The electron affinity is 0.32 eV for thallium (Tl), 1.05 eV for ruthenium (Ru), 2.31 eV for gold (Au), 1.39 eV for silicon (Si), 0.61 eV for thorium (Th), 1.46 eV for oxygen (O), 0.82 eV for tungsten (W), 0.015 eV for dysprosium (Dy), 1.24 eV for copper (Cu) and 0.12 eV for europium (Eu).